Calculated properties

ordered Hf₀.₈Zr₀.₂S₁.₂Se₀.₈ [P3m1, No. 156] was studied in r2SCAN+D3(BJ), where its formation energy from the elements equals -1.8 eV atom⁻¹.
Ag₂HgSiS₄ [Pmn2₁, No. 31] was studied in DFT-r2SCAN (remark: signs depend on the cell's orientation), where its d33 coefficient for second-harmonic generation equals 38.2 pm/V, its d31 coefficient for second-harmonic generation equals -12.9 pm/V and its d32 coefficient for second-harmonic generation equals -12.3 pm/V.
Ag₃TaS₄ [Pmn2₁, No. 31] was studied in DFT-r2SCAN, where its maximum phonon frequency equals 431 cm⁻¹, its highest zone-center longitudinal optical phonon frequency equals 431 cm⁻¹, its mean phonon frequency equals 168 cm⁻¹, its equivalent Debye temperature for the first phonon frequency moment equals 322 K, its widest gap in the phonon density of states equals 135 cm⁻¹ and its zero-point energy correction equals 31.2 meV per atom.
Within DFT-r2SCAN, YNi3Zn9 [C2/m] (remark: metallic, and in good metals electrons carry most of the heat) is found to have a K/μ of 2.28, a vl of 4.88 km s⁻¹, a shear sound velocity of 2.57 km s⁻¹, an average sound velocity of 2.87 km s⁻¹, a Debye temperature of 354 K and a κ_min of 0.96 W m⁻¹ K⁻¹.
Within r2SCAN shifted to the HSE06 gap, RaSrCaSeO6 [F-43m] is found to have a direct absorption onset at α = 10 μm⁻¹ of 5.76 eV, an optical absorption coefficient for vertical transitions at a wavelength of 589 nm of 0.00 per μm and a photovoltaic efficiency limit of a 0.5 μm film from direct optical transitions of 0.0 %.
Within DFT-PBEsol, CrWB₄ [P6/mmm, No. 191] (remark: without LO-TO splitting) is found to have a top zone-centre optical mode of 896 cm⁻¹.
NiIr₃Ga₃ [Cmmm, No. 65] was studied in DFT-r2SCAN, where its μ_Ni equals 0.61 μ_B.
Within DFT-PBEsol, CdP₂ (cadmium diphosphide) [I4₁22, No. 98] is found to have a volume per atom of 22 A^3/atom. As measured, CdP2 (Pna21) has a volume of 23.07 Å³/atom (diffraction).